Calculated properties

With HSE06 hybrid DFT, we obtain for scheelite-type W2BiNaO8 (I-4) a calculated band gap of 4.22 eV. When W2BiNaO8 (alloy, I41/a) is measured, the band gap is 3.6 eV (10 K, optical transmission).

Calculations on PtNi2Ga (P4/mmm) with HISS (remark: doubtful: it relaxed to a cell whose proportions differ from the given one's by over 8%) yield a calculated band gap of 0.00 eV.